[r2SCAN+rVV10] rhombohedral LiCu3HfS4 (R3m): formation energy from the elements = -0.92 eV atom⁻¹
[GGA-PBE] Ag, under +4.5% shear between [110] and [001]: density of states within about 0.2 eV of the Fermi energy = 0.260 states/eV per atom, average Fermi velocity = 14.19 10⁵ m/s, intraband plasma frequency ω_p (isotropic average) = 9.225 eV, direction-averaged resistivity scaling figure of merit (ρ_0λ) = 8.365 10⁻¹⁶ Ω m²; vs lab value: unstrained Ag (Fm-3m): plasma energy = 9.2 eV (Drude plasma energy)
[DFT-LDA] RbAg3Cl4 (Pm-3m): formation energy from the elements = -0.76 eV atom⁻¹
[GGA-PBEsol] monoclinic GaAl2PN2 (Cm): theoretical E_gap = 0.00 eV
[r2SCAN meta-GGA] tetragonal MnCrN2 (I-42d): V/N = 11.0 Å3/atom
[r2SCAN meta-GGA] cubic VSiF6 (Fm-3m): ρ_calc = 3.02 g cm⁻³, formation energy ΔE_cp relative to the most competing phases = 25 meV per atom, cohesive energy = 5.10 eV atom⁻¹
[r2SCAN+rVV10] tetragonal CsTlI2 (P4/mmm): ρ_calc = 5.93 g cm⁻³, formation energy ΔE_cp relative to the most competing phases = 20 meV per atom, cohesive energy = 2.75 eV atom⁻¹
[GGA-PBEsol] tetragonal Li2CN2 (I4/mmm), [001] axis strained uniaxially by +2%: V/N = 11.7 Å3/atom; vs lab value: unstrained Li2CN2 (I4/mmm): volume = 11.78 Å³/atom (diffraction)